DFT results

Task: estimate the r²SCAN result for ordered In0.125Ga0.875As (F-43m).
Answer: average atomic volume at 300 K 23.61 Å^3/atom, mass density at 300 K 5.28 g/cm3, B_static 70 GPa, bulk modulus K at T = 0 K 69 GPa, bulk modulus K at T = 300 K 68 GPa and Cp at 300 K 46.8 J/(mol K)

Q: What does r²SCAN give for 3C-SiC (F-43m)?
A: The average atomic volume at 300 K is 10.43 Å^3/atom, the mass density at 300 K is 3.19 g/cm3, the B_static is 227 GPa, the bulk modulus K at T = 0 K is 222 GPa, the bulk modulus K at T = 300 K is 221 GPa and the Cp at 300 K is 26.8 J/(mol K).
Experimentally, it has a volume of 10.35 Å³/atom (diffraction), a density of 3.19 g/cm³ (β, polycrystal, CVD, 99.4% dense, 0.05 um grains), a bulk modulus of 224 GPa (β (cubic)) and a heat capacity of 28 J/(mol K) (beta, 298 K, CVD material).

Q: What does r²SCAN give for Ti3AlC4 (Pm-3m)?
A: The average atomic volume at 300 K is 10.16 Å^3/atom, the mass density at 300 K is 4.47 g/cm3, the B_static is 244 GPa, the bulk modulus K at T = 0 K is 237 GPa, the bulk modulus K at T = 300 K is 235 GPa and the Cp at 300 K is 146.4 J/(mol K).

Task: estimate the r²SCAN+U result for trirutile-type Ta2NiO6.
Answer: average atomic volume at 300 K 11.44 Å^3/atom, mass density at 300 K 8.33 g/cm3, B_static 209 GPa, bulk modulus K at T = 0 K 204 GPa, bulk modulus K at T = 300 K 201 GPa and Cp at 300 K 171.9 J/(mol K)
As measured, it has a volume of 11.33 Å³/atom (diffraction).

Task: estimate the r²SCAN result for eta2-CuAl (C2/m).
Answer: average atomic volume at 300 K 13.88 Å^3/atom, mass density at 300 K 5.41 g/cm3, B_static 126 GPa, bulk modulus K at T = 0 K 123 GPa, bulk modulus K at T = 300 K 119 GPa and Cp at 300 K 46.6 J/(mol K)
In the lab, it shows a volume of 14.03 Å³/atom (diffraction), a density of 5.31 g/cm³ (η) and a heat capacity of 48.2 J/(mol K) (298 K).

Task: estimate the r²SCAN+U result for Ni3TeO6 (R3).
Answer: average atomic volume at 300 K 10.55 Å^3/atom, mass density at 300 K 6.29 g/cm3, B_static 181 GPa, bulk modulus K at T = 0 K 176 GPa, bulk modulus K at T = 300 K 173 GPa and Cp at 300 K 190 J/(mol K)
Experiment gives Ni3TeO6 (R3) a volume of 10.37 Å³/atom (292 K, diffraction).

Task: estimate the r²SCAN result for Ti4Cu2O (Fd-3m).
Answer: average atomic volume at 300 K 13.33 Å^3/atom, mass density at 300 K 5.95 g/cm3, B_static 166 GPa, bulk modulus K at T = 0 K 162 GPa, bulk modulus K at T = 300 K 160 GPa and Cp at 300 K 158.9 J/(mol K)
As measured, it has a volume of 13.35 Å³/atom (diffraction).

Task: estimate the r²SCAN result for MgS2O7 (P-1).
Answer: average atomic volume at 300 K 13.71 Å^3/atom, mass density at 300 K 2.43 g/cm3, B_static 35 GPa, Cp at 300 K 157 J/(mol K) and specific heat capacity at 300 K 0.781 kJ/(kg K)

Task: estimate the r²SCAN result for PtCu2Y2Ba3O10 (C2/m).
Answer: average atomic volume at 300 K 14.56 Å^3/atom, mass density at 300 K 6.79 g/cm3, B_static 114 GPa, bulk modulus K at T = 0 K 111 GPa, bulk modulus K at T = 300 K 108 GPa and Cp at 300 K 380 J/(mol K)
As measured, it has a volume of 14.38 Å³/atom (diffraction).

Q: What does r²SCAN give for ordered Ga0.875Al0.125P (F-43m)?
A: The average atomic volume at 300 K is 20.45 Å^3/atom, the mass density at 300 K is 3.87 g/cm3, the B_static is 88 GPa, the bulk modulus K at T = 0 K is 87 GPa, the bulk modulus K at T = 300 K is 86 GPa and the Cp at 300 K is 43.2 J/(mol K).

Task: estimate the r²SCAN+U result for Mo2Ca3O7 (Cc).
Answer: average atomic volume at 300 K 12.84 Å^3/atom, mass density at 300 K 4.57 g/cm3, B_static 155 GPa, bulk modulus K at T = 0 K 151 GPa, bulk modulus K at T = 300 K 149 GPa and Cp at 300 K 241 J/(mol K)

Task: estimate the r²SCAN result for ceria (CeO2) (Fm-3m).
Answer: average atomic volume at 300 K 13.57 Å^3/atom, mass density at 300 K 7.02 g/cm3, B_static 192 GPa, bulk modulus K at T = 0 K 187 GPa, bulk modulus K at T = 300 K 183 GPa and Cp at 300 K 63.6 J/(mol K)
When it is measured, the volume is 13.19 Å³/atom (295 K, diffraction), the density is 7132 kg/m³ (296 K), the bulk modulus is 220 GPa (fluorite) and the heat capacity is 61.63 J/(mol K).

Q: What does r²SCAN give for L10 FePd (P4/mmm)?
A: The average atomic volume at 300 K is 13.89 Å^3/atom, the mass density at 300 K is 9.70 g/cm3, the B_static is 177 GPa, the bulk modulus K at T = 0 K is 173 GPa, the bulk modulus K at T = 300 K is 167 GPa and the Cp at 300 K is 49.8 J/(mol K).

Q: What does r²SCAN+U give for VCa5O6 (C2/m)?
A: The average atomic volume at 300 K is 13.24 Å^3/atom, the mass density at 300 K is 3.63 g/cm3, the B_static is 125 GPa, the bulk modulus K at T = 0 K is 121 GPa, the bulk modulus K at T = 300 K is 119 GPa and the Cp at 300 K is 253 J/(mol K).

Q: What does r²SCAN+rVV10 give for ordered Sn0.125Ge0.875Te (R3m)?
A: The average atomic volume at 300 K is 28.25 Å^3/atom, the mass density at 300 K is 6.05 g/cm3, the B_static is 34 GPa, the bulk modulus K at T = 0 K is 34 GPa, the bulk modulus K at T = 300 K is 32 GPa and the Cp at 300 K is 49.4 J/(mol K).

Q: What does r²SCAN give for melilite-type ZnBa2Ge2OS6?
A: The average atomic volume at 300 K is 25.38 Å^3/atom, the mass density at 300 K is 3.78 g/cm3, the B_static is 46 GPa, the bulk modulus K at T = 0 K is 45 GPa, the bulk modulus K at T = 300 K is 44 GPa and the Cp at 300 K is 270 J/(mol K).
In the lab, ZnBa2Ge2OS6 (P-421m) shows a volume of 24.96 Å³/atom (diffraction) and a density of 3.74 g/cm³ (tetragonal, directly measured density).

Task: estimate the r²SCAN result for wurtzite ZnS (P6_3mc).
Answer: average atomic volume at 300 K 19.76 Å^3/atom, mass density at 300 K 4.09 g/cm3, B_static 78 GPa, bulk modulus K at T = 0 K 77 GPa, bulk modulus K at T = 300 K 76 GPa and Cp at 300 K 45.4 J/(mol K)
Experiment gives it a volume of 19.81 Å³/atom (diffraction), a density of 4.09 g/cm³ (wurtzite 2H, X-ray density) and a bulk modulus of 76 GPa (single crystal). Experiment gives ZnS (phase not stated) a heat capacity of 46.02 J/(mol K) (298 K).

Q: What does r²SCAN give for Ti4Co7Ge6 (Im-3m)?
A: The average atomic volume at 300 K is 13.12 Å^3/atom, the mass density at 300 K is 7.74 g/cm3, the B_static is 173 GPa, the bulk modulus K at T = 0 K is 169 GPa, the bulk modulus K at T = 300 K is 165 GPa and the Cp at 300 K is 400 J/(mol K).

Q: What does r²SCAN give for sphalerite ZnSe?
A: The average atomic volume at 300 K is 22.93 Å^3/atom, the mass density at 300 K is 5.23 g/cm3, the B_static is 65 GPa, the bulk modulus K at T = 0 K is 64 GPa, the bulk modulus K at T = 300 K is 63 GPa and the Cp at 300 K is 47.6 J/(mol K).
In the lab, it shows a volume of 22.76 Å³/atom (diffraction), a density of 5.262 g/cm³ (zincblende), a bulk modulus of 62.4 GPa (zincblende) and a heat capacity of 49 J/(mol K) (polycrystal, CVD).

Task: estimate the r²SCAN result for Ga5Lu3O12 (Ia-3d).
Answer: average atomic volume at 300 K 11.39 Å^3/atom, mass density at 300 K 7.77 g/cm3, B_static 183 GPa, bulk modulus K at T = 0 K 178 GPa, bulk modulus K at T = 300 K 175 GPa and Cp at 300 K 386 J/(mol K)

Task: estimate the r²SCAN result for Ta2Si (I4/mcm).
Answer: average atomic volume at 300 K 16.11 Å^3/atom, mass density at 300 K 13.40 g/cm3, B_static 228 GPa, bulk modulus K at T = 0 K 226 GPa, bulk modulus K at T = 300 K 224 GPa and Cp at 300 K 68.4 J/(mol K)
When Ta2Si (I4/mcm) is measured, the density is 13.54 g/cm³ (X-ray).

Task: estimate the r²SCAN result for Sr3Ga3SbSi2O14 (P321).
Answer: average atomic volume at 300 K 13.29 Å^3/atom, mass density at 300 K 4.75 g/cm3, B_static 110 GPa, bulk modulus K at T = 0 K 108 GPa, bulk modulus K at T = 300 K 106 GPa and Cp at 300 K 419 J/(mol K)

Task: estimate the r²SCAN result for B (Pnnm).
Answer: average atomic volume at 300 K 7.08 Å^3/atom, mass density at 300 K 2.53 g/cm3, B_static 225 GPa, bulk modulus K at T = 0 K 216 GPa, bulk modulus K at T = 300 K 215 GPa and Cp at 300 K 11.5 J/(mol K)
Experiment gives it a density of 2.52 g/cm³ (γ (orthorhombic)) and a bulk modulus of 227 GPa (gamma-B, orthorhombic, single crystal, single-crystal XRD under pressure). Experiment gives B (R-3m) a volume of 7.32 Å³/atom (diffraction). Experiment gives B (phase not stated) a heat capacity of 2.64 cal/(mol K).

Task: estimate the r²SCAN result for tr3-CaSi2.
Answer: average atomic volume at 300 K 22.65 Å^3/atom, mass density at 300 K 2.35 g/cm3, B_static 66 GPa, bulk modulus K at T = 0 K 65 GPa, bulk modulus K at T = 300 K 64 GPa and Cp at 300 K 66.6 J/(mol K)
In the lab, CaSi2 (C12, R-3m) shows a density of 2.5 g/cm³. In the lab, CaSi2 (P-3m1) shows a volume of 22.25 Å³/atom (diffraction).